The electron affinity of arsenic is 0.80 eV. What is the electron affinity of selenium? It is 2.02 eV. The electron affinity of bromine is 3.36 eV. Krypton has no positive electron affinity: its atomic anion is unbound.